Simulation summary

Within PBEsol+DMFT, Ru3CuZn4 (space group Cmcm) is found to have an electronic specific-heat coefficient γ of 30.776 mJ/(mol K²).
Within PBEsol+DMFT, ThCr2Si2-type BaPd2As2 (space group I4/mmm) (under an applied pressure of 4.5 GPa) is found to have an electronic specific-heat coefficient γ of 4.735 mJ/(mol K²). Experimentally, BaPd2As2 (I4/mmm) has a Sommerfeld coefficient of 6.1 mJ/(mol K²) (by heat capacity, on single crystals).